Simulation summary

KCl(100) grown on CaSO4(010)
functional: r2SCAN+rVV10
work of separation: 0.200 J/m²
shortest distance across: 2.79 Å
interface dipole: -0.345 eV

MgZn4O5 in Immm, (010) surface, 6.4 Å film
functional: r2SCAN+D3(BJ)
theoretical smallest direct gap: 1.763 eV
experiment: Zn0.8Mg0.2O (alloy, Fm-3m): smallest direct gap 4.73 eV (film, abstract says band gap)